barium indium oxide Ba3In2O6 [I4/mmm] | the RPA on the volume (on r2SCAN's orbitals) | volume by the RPA 17.30 Å³ per atom [experiment: volume 17.29 Å³/atom (diffraction)]
Na4TeO5 [P-1] | the RPA on the volume (on PBEsol's orbitals) | volume by the RPA 12.26 Å³ per atom [experiment: volume 11.88 Å³/atom (diffraction)]